Calculated properties

Formula & Space group & System & Theory & Remark & Result & observed \\
\hline
CuZnMnSnSe4 & I-4 & - & r2SCAN+rVV10 & - & constant-volume heat capacity at 50 K 80.8 J/(mol K); constant-volume heat capacity at 100 K 143.2 J/(mol K); constant-volume heat capacity at 200 K 181.6 J/(mol K); constant-volume heat capacity at 298 K 191.2 J/(mol K); constant-volume heat capacity at 600 K 197.6 J/(mol K); constant-volume heat capacity at 1000 K 198.4 J/(mol K) & - \\
Sr3Ca5 & R-3m & - & DFT (r2SCAN) & - & energy above the convex hull 20 meV/atom; cohesion energy 1.96 eV per atom; N(EF) 0.74 per eV per atom; unenhanced Sommerfeld coefficient γ 13.92 mJ/(mol K²); ρ 2.00 g/cm3 & - \\
ZnCoPdO₄ & #74 & - & r2SCAN+U & - & vibrational entropy at 50 K 6.3 J/(mol K); vibrational entropy at 100 K 28.0 J/(mol K); vibrational entropy at 200 K 81.2 J/(mol K); vibrational entropy at 298 K 128.8 J/(mol K); vibrational entropy at 600 K 233.8 J/(mol K); vibrational entropy at 1000 K 319.2 J/(mol K) & - \\
Cu₂Sb alloyed with Ag at 8 of 16 Cu positions and Al at 3 of 8 Sb positions & - & - & DFT (r2SCAN) & it fails the test of stability & relative formation volume -4.22 %; ΔfH 0.0518 eV/atom; E(compound) − E(competing phases) 0.1493 eV/atom & - \\
YSc3S4 & Pm-3m & - & DFT (PBEsol) & - & αV/3 (300 K) 12.59 10⁻⁶/K; thermodynamic Grüneisen parameter γth at room temperature 1.926; Cp (300 K) 187.04 J/(mol K); entropy (298.15 K) 221.84 J/(mol K) & - \\
Y₂Al₃Si₂ & #12 & - & DFT (r2SCAN) & - & V(300 K) 19.29 Å³/atom; crystal density (300 K) 3.87 g/cm3; B_static 91 GPa; modulus of hydrostatic compression at a temperature of 0 K 89 GPa; modulus of hydrostatic compression at a temperature of 300 K 87 GPa; isobaric heat capacity at room temperature 161.7 J/(mol K) & volume 19.11 Å³/atom (293 K, diffraction) \\
Mg2NbMoO6 & R3 & - & r2SCAN+U & - & vibrational entropy at 50 K 5 J/(mol K); vibrational entropy at 100 K 29 J/(mol K); vibrational entropy at 200 K 100 J/(mol K); vibrational entropy at 298 K 167 J/(mol K); vibrational entropy at 600 K 316 J/(mol K); vibrational entropy at 1000 K 437 J/(mol K) & - \\
Nb₄V₃Mo₄ & #12 & - & DFT (r2SCAN) & - & energy above the convex hull 70 meV/atom; cohesion energy 5.71 eV per atom; N(EF) 0.92 per eV per atom; unenhanced Sommerfeld coefficient γ 23.8 mJ/(mol K²); ρ 8.68 g/cm3 & - \\
Co₂HfSiGe & #123 & 2 + 2 superlattice & PBEsol+DMFT & - & Sommerfeld coefficient γ 8.490 mJ/(mol K²) & - \\
Hf₂ZrN₄ & #63 & - & r2SCAN, harmonic & - & upper bound over lower bound of the lowest forbidden phonon frequency range (DFT-r2SCAN, 1 if there is none) 1; phonon zero-point energy computed with the r2SCAN functional 67.3 meV/atom; vib. entropy (298 K, r2SCAN) 138.6 J/(mol K) & - \\
Ba₅Rh₂Ag & #140 & - & DFT (r2SCAN) & - & energy above the convex hull 13 meV/atom; cohesion energy 3.22 eV per atom; N(EF) 0.81 per eV per atom; unenhanced Sommerfeld coefficient γ 15.28 mJ/(mol K²); ρ 5.87 g/cm3 & - \\
Cr3Ir5 & Amm2 & - & DFT (r2SCAN) & - & energy above the convex hull 7 meV/atom; cohesion energy 6.00 eV per atom; N(EF) 0.61 per eV per atom; unenhanced Sommerfeld coefficient γ 11.52 mJ/(mol K²); ρ 16.96 g/cm3; formation energy with SOC -0.243 eV per atom & - \\